Laboratory data

When EuBRh3 (Pm-3m, Z = 1, diffraction) is measured, the volume of the conventional unit cell is 73.45 Å³.
Researchers measured BaSnF4 (P4/nmm, Z = 2, synchrotron powder XRD) and found that its volume of the conventional unit cell is 213.3 Å³.